{"compound": "Au₄Ge", "space_group": "Cmmm", "method": "DFT (r2SCAN)", "density [g/cm³]": 15.4}
{"compound": "BaF₆Ir", "space_group": "R3̄m", "system": "+3% uniaxial strain along [11-20], other dimensions held", "method": "DFT (r2SCAN)", "net moment [μB/atom]": 0.1}
{"compound": "o-PSi", "system": "mobile electrons", "method": "r2SCAN + spin-orbit coupling", "Seebeck coefficient at 300 K (doping 1e+18 per cm³) [μV/K]": -563, "Seebeck coefficient at 300 K (doping 1e+19 per cm³) [μV/K]": -368, "Seebeck coefficient at 300 K (doping 1e+20 per cm³) [μV/K]": -189, "Seebeck coefficient at 300 K (doping 1e+21 per cm³) [μV/K]": -60}
{"compound": "ScP3O9", "space_group": "Cc", "system": "at 300 K", "method": "DFT (r2SCAN)", "cubic forces at classical thermal displacements percent of harmonic": 13}
{"compound": "langasite-type Al₃Ca₃NbO₁₄Si₂", "system": "Ti-on-Nb substitution (TiNb)", "method": "r2SCAN with HSE06 band edges", "remark": "further charges may be stable", "zero phonon line (electron capture at charge 0) [eV]": 3.93, "relaxation energy (electron capture at charge 0) [eV]": 1.43, "mean phonon energy (electron capture at charge 0) [meV]": 63, "lower bound on the Huang Rhys factor (electron capture at charge 0)": 22.5, "classical barrier to nonradiative capture (electron capture at charge 0) [eV]": 1.10, "emission peak if radiative (electron capture at charge 0) [eV]": 2.51}
{"compound": "CaLa₂O₆Zr", "space_group": "R3̄", "method": "DFT (r2SCAN)", "volume [Å³/atom]": 15}
{"compound": "ordered Rb₂K₄Sb₀.₅As₀.₅Bi", "space_group": "Imm2", "system": "at 2 GPa", "method": "DFT (PBEsol)", "remark": "doubtful: the gap is so narrow that the bands may be crossed or inverted", "calculated band gap [eV]": 0.1}
{"compound": "Al₆Mn₂Zr₃", "space_group": "Pmmn", "method": "DFT (r2SCAN)", "energy of formation [eV/atom]": -0.5}
{"compound": "NiTeY₂", "space_group": "R3m", "method": "r2SCAN+rVV10", "reflectance (450 nm) [%]": 39, "reflectance (550 nm) [%]": 34, "reflectance (633 nm) [%]": 37, "reflectance (650 nm) [%]": 37}
{"compound": "Heusler Co₂GaMn", "lab value": "band gap = 0 eV (L2_1 full Heusler, metallic, no gap)", "method": "DFT (r2SCAN)", "calculated band gap [eV]": 0.0}
{"compound": "CdInSbTe", "space_group": "R3m", "system": "In vacancy, in the growth that favours it most", "method": "r2SCAN+rVV10 with HSE06 band edges", "formation energy with Fermi level at valence band top (charge +1) [eV]": 1.77, "formation energy with Fermi level at valence band top (charge 0) [eV]": 2.50, "formation energy with Fermi level at valence band top (charge -2) [eV]": 3.31, "formation energy with Fermi level at valence band top (charge -3) [eV]": 3.96}
{"compound": "YMgB4", "space_group": "Pbam", "method": "DFT (r2SCAN)", "permittivity at 633 nm (ε1)": 4.0, "permittivity at 633 nm (ε2)": 9.9}
{"compound": "I4/mmm Rb₂HgO₂(001) with a Fm3̄m NaCl(100) overlayer, lattice match 2", "method": "r2SCAN+rVV10", "work of separation [J/m²]": 0.183, "shortest distance across [Å]": 2.30, "interface dipole [eV]": 1.10}
{"compound": "La₂O₃", "space_group": "R3̄c", "system": "(011̄2) slab", "method": "DFT (r2SCAN)", "surface energy [J/m2]": 0.8}
{"compound": "LaO₁₉Ta₇", "space_group": "P6̄c2", "method": "DFT (r2SCAN)", "electron mass (in the ab plane) [m_e]": 4.3, "electron mass (along c) [m_e]": 1.1}
{"compound": "Mg7Al", "space_group": "Fm-3m", "method": "DFT (r2SCAN)", "volume [Å³/atom]": 22}
{"compound": "GaNiS₇Sm₃", "space_group": "P6₃", "system": "at 300 K", "method": "DFT (r2SCAN)", "frequency below which heat is carried (50%) [cm-1]": 36, "frequency below which heat is carried (90%) [cm-1]": 86}
{"compound": "MgZn2-type Os₂Pr", "system": "(101̄1) slab", "method": "r2SCAN+rVV10", "surface energy [J/m2]": 2.1}
{"compound": "InAlPAs", "space_group": "R3m", "method": "PET-OMAD-S (machine-learned potential)", "elastic constant C44 [GPa]": 27.15, "Poisson's ratio (Hill average)": 0.286, "Vickers hardness (empirical estimate) [GPa]": 4.897, "longitudinal speed of sound in a polycrystal [km/s]": 5.041, "transverse speed of sound in a polycrystal [km/s]": 2.758, "elastic Debye temperature [K]": 316.9}
{"compound": "Mn₃O₈Ti", "space_group": "P6₃mc", "method": "r2SCAN+U", "mean spins with what they induce (Mn) [μB]": 3}
{"compound": "RuYZn₄", "space_group": "F4̄3m", "method": "hybrid DFT (HSE06)", "bulk modulus [GPa]": 114}
{"compound": "Lu₄O₁₂Zr₃", "space_group": "P1", "system": "hole-type charge carriers", "method": "r2SCAN + spin-orbit coupling", "remark": "The holes are so heavy that they may hop rather than move in bands, which the calculation assumes", "highest power factor over relaxation time (300 K) [×10¹⁰ W/(m K² s)]": 5.4, "highest power factor over relaxation time (600 K) [×10¹⁰ W/(m K² s)]": 5.7, "highest power factor over relaxation time (900 K) [×10¹⁰ W/(m K² s)]": 5.8}
{"compound": "Al₂GaIr₂NiTi₃", "space_group": "Amm2", "method": "DFT (r2SCAN)", "states at the Fermi level per eV per atom of its element (Ti 3d)": 0.26, "states at the Fermi level per eV per atom of its element (Ni 3d)": 0.22, "states at the Fermi level per eV per atom of its element (Ir 5d)": 0.064, "states at the Fermi level per eV per atom of its element (Ga 4s)": 0.006, "states at the Fermi level per eV per atom of its element (Ga 4p)": 0.10, "states at the Fermi level per eV per atom of its element (Al 3p)": 0.11}
{"compound": "GaPt₄Ti₅", "space_group": "P4/mmm", "method": "DFT (r2SCAN)", "mean Bader basin volume (Ti) [Å³]": 10.2, "mean Bader basin volume (Pt) [Å³]": 21.0, "mean Bader basin volume (Ga) [Å³]": 19.7}